First-principles data

Formula  Space group  Case  Method  Remark  Result  expt.
CIF3  Cmce  -  HSE  -  calculated Eg 4.60 eV  -
Mg2Pd8P  P4/mmm  -  r²SCAN  -  calculated density 9.29 g/cc; ΔE vs. competing phases 6 meV/atom; cohesive energy Ec 4.15 eV atom⁻¹; DOS at the Fermi level 0.44 per eV per atom  -
Cs2MgGe3Se8  P212121  -  r²SCAN-L  -  atomic volume 32.3 Å³ per atom  volume = 30.95 Å³/atom (293 K, diffraction)
GaRh3Zn2  Cmmm, #65  -  r²SCAN  -  avg. Im ε_inter for λ from 800 to 2500 nm 13  -
Ge3SiSn2  Cm, #8  -  HSE  -  calculated minimum direct band gap 0.369 eV  -
Ni9PdTi2  P4/mmm, #123  -  r²SCAN  -  width of the hyperbolic region 0.00 eV; avg. Im ε_inter for λ from 800 to 2500 nm 52  -
Ca3MnS8Y3  R-3m, #166  -  r²SCAN  -  rigidity modulus 43.1 GPa; Young's modulus 107 GPa; Poisson coefficient 0.24; calculated density 3.36 g/cc; B 68.3 GPa; universal anisotropic index 0.54  -
LiCaSb  Pnma  (001) surface, ending in Ca over Sb  r²SCAN  -  outward displacement of the outermost Ca atoms relative to the slab centre -0.29 Å  -
Mg2Y  I4/mmm  -  PET-OMAD-S (machine-learned potential)  doubtful: it relaxed to a cell whose proportions differ from the given one's by over 8%  E_f -0.05 eV atom⁻¹  Mg2Y (P63/mmc): formation enthalpy = -36.01 kJ/mol (calorimetry)
Ca2O8SeW  P2/c, #13  +1.5% uniaxial strain along [100]  GGA-PBEsol  -  directional harmonic mean hole mass ⟨1/mh*⟩⁻¹ 2.245 m0; strain energy per atom 0.644 meV/atom; uniaxial stress (tension positive) 1.248 GPa  -
Mg(0001) on Hf-ended SrHfO3(010) (orthorhombic perovskite structure)  -  -  r²SCAN+rVV10 with HSE06 band edges  -  Schottky barrier Φn 1.48 eV  -
Al4Ba2Ge3Si  P-4m2, #115  -  r²SCAN  -  ε″ (interband, 3 eV) 20; ε″ (interband, 5 eV) 6.2  -